Simulation summary

When Ti2EuLiO6 (R3) is calculated with the Hubbard-I limit (on PBEsol, with multiplets scaled to measurement), the charge-transfer energy from the filled bands to the 4f shell is 3.26 eV and the valence of the lanthanide in the Hubbard-I limit is 3.
We ran the Hubbard-I limit (on PBEsol, with multiplets scaled to measurement) on Bi3EuO4Cl4 (Pmm2) and found that its charge-transfer energy from the filled bands to the 4f shell is 2.7 eV and its valence of the lanthanide in the Hubbard-I limit is 3.